DFT results

compound  space group  system  functional  remark  result  observed
Sr2GaSbP  P21/m  -  r2SCAN+rVV10  -  states at the Fermi level 0.43 per eV per atom  -
Ru7C  R-3m  -  r²SCAN  -  formation energy 0.08 eV/atom  -
MgSe  R3m  at 300 K  r2SCAN+rVV10  -  cubic forces at classical thermal displacements percent of harmonic 22; four phonon percent of heat carrying phonons scattering 17; tunnelling percent of conductivity 0.00  -
CsK3AuCl3  Pm-3m  -  MACE-MPA-0 (machine-learned potential)  -  bulk modulus 17 GPa  -
V4GaC3  P63/mmc  S substituting for C (site 1 of 2), 5.56% S  HSE12s  -  density of states within about 0.4 eV of the Fermi level 0.335 states/eV per atom  -
Sc3Pt2In3  P-62m  -  r²SCAN  -  nearest neighbours (Sc–Pt) 2.79 Å; nearest neighbours (Pt–In) 2.93 Å  -
NaGeWO5  C2/c  -  r2SCAN+U shifted to the HSE06 gap  -  calculated onset above band gap 0.48 eV; onset of direct absorption at 10 per μm 1.68 eV; direct absorption at 589 nm 4.2 per μm; efficiency of an ideal solar cell 0.5 μm thick by direct absorption 18.6 %  -
Cu2ScS3  C2/m  -  r²SCAN  -  states at the Fermi level per eV per atom of its element (Cu 3d) 0.63; states at the Fermi level per eV per atom of its element (Sc 3d) 0.18; states at the Fermi level per eV per atom of its element (S 3p) 0.64  -
Ba5Bi5O13  C2  -  r²SCAN  -  electrons per atom (filled shells, O 2p) 5.1; band centre from the valence band top (filled shells, O 2p) -2.89 eV  -
CuBSe2  C2/m  -  r2SCAN+SOC  The undoped crystal's own electrons and holes change the coefficient by 10 μV/K or more up to 10²¹ per cm³ at 300 K, up to 10²¹ at 600 K and up to 10²¹ at 900 K, and the second set's often at heavier doping and lower temperature too. Those values hang on the overlap, and on giving electrons and holes the same relaxation time. r2SCAN can close a real gap  undoped conductivity over relaxation time (300 K) 130 ×10¹⁸ per Ω m s; undoped conductivity over relaxation time (600 K) 130 ×10¹⁸ per Ω m s; undoped conductivity over relaxation time (900 K) 140 ×10¹⁸ per Ω m s  -
MgCdTe2  P-4m2  (001) face  r²SCAN  -  surface energy 0.37 J/m2  -
KEu2Cd2Sb3  Pnma  121Sb Mössbauer parameters  r2SCAN+rVV10  -  mean isomer shift against InSb 0.96 mm/s  -
Fe5Ni  P4/mmm  -  PET-OMat-S (machine-learned potential)  not the ground state  lowest optical phonon at the zone centre (negative if imaginary) 72.47 cm⁻¹  -
KMnScTe3  Cmcm  -  r2SCAN+rVV10  -  electron mass (along c) 0.88 m_e; electron mass (along a) 1.4 m_e; electron mass (along b) 19 m_e  -
YMn4Ga8  I4/mmm  -  r²SCAN  -  field gradient Vzz (Y) 5.75 ×10²¹ V/m²; field gradient's asymmetry (Y) 0.02; field gradient Vzz (Mn) -4.20 ×10²¹ V/m²; field gradient's asymmetry (Mn) 0.25; quadrupole coupling size (Mn) 33.5 MHz; highest NQR line (Mn) 9.94 MHz  -
La5LiS8  I-4  -  PET-OMat-S+D3(BJ) (machine-learned potential)  -  volume 22.7 Å³/atom  -
Mg2MnMoO6  P1  -  r2SCAN+U  -  electron mass (at 18° from [10−1]) 0.83 m_e; electron mass (at 21° from the normal to the bc plane) 2.5 m_e; electron mass (at 14° from b) 8.6 m_e  -
CsAcMo2O8  P-3m1  -  r²SCAN  -  energy above hull 44 meV/atom; cohesive energy 5.78 eV/atom; density 3.98 g/cm³; formation energy with spin-orbit coupling -2.597 eV/atom  -
amorphous Ge35Ga18Te26Se21  -  -  r2SCAN+rVV10  a learned potential made the glass; this method failed its lab check; its conductivities tend to be low  Allen-Feldman thermal conductivity (100 K) 0.171 W/(m K); Allen-Feldman thermal conductivity (150 K) 0.183 W/(m K); Allen-Feldman thermal conductivity (200 K) 0.187 W/(m K); Allen-Feldman thermal conductivity (250 K) 0.190 W/(m K); Allen-Feldman thermal conductivity (400 K) 0.192 W/(m K); Allen-Feldman thermal conductivity (500 K) 0.193 W/(m K)  -
AlHfTaO6  P42nm  on the lattice of ScHfTaO6  HSE  -  calculated smallest direct gap 4.396 eV  -
BaSrMgF6  P-31c  -  r²SCAN  -  electron density of states mass 0.55 m_e; effective density of conduction states at 300 K 1e+19 per cm³; distance to the next conduction band 1.30 eV; hole mass 11 m_e; hole density of states mass 7.6 m_e; effective density of valence states at 300 K 5.2e+20 per cm³  -
Mn4FeGa  Amm2  -  r²SCAN  the magnetic order is undecided  largest atomic moment 3.70 μB; magnetisation 0.00 T; size of the spin polarisation at Fermi level 0.00 %; lead of parallel spins over the best other order -71 meV per magnetic atom  -
RhPb  P6/mmm  -  r2SCAN0  -  volume 20.4 Å³/atom  volume 20.61 Å³/atom (diffraction)
interface between NbIr3 and Ga2AsSb(110)  -  -  r2SCAN with HSE06 band edges  this method failed its lab check  electron barrier 0.26 eV; hole barrier 0.15 eV  -